Computed values

Q: What does B3PW91 give for B4BiAsSb2 [No. 38] (biaxially strained by -1.6% in the (001) plane)?
A: The theoretical energy gap is 1.44 eV.

Task: estimate the DFT (r2SCAN) result for Ca4ScAsS4 [I4/mmm].
Answer: theoretical energy gap 0.34 eV

Task: estimate the hybrid DFT (HSE06) result for KHgAs [No. 194].
Answer: theoretical energy gap 0.00 eV
Experimentally, KHgAs (P63/mmc) has a band gap of 0.14 eV (single crystal, thermal activation fit of resistivity).

Task: estimate the hybrid DFT (HSE06) result for RbCuMn2Cl8 [P-3].
Answer: theoretical energy gap 0.76 eV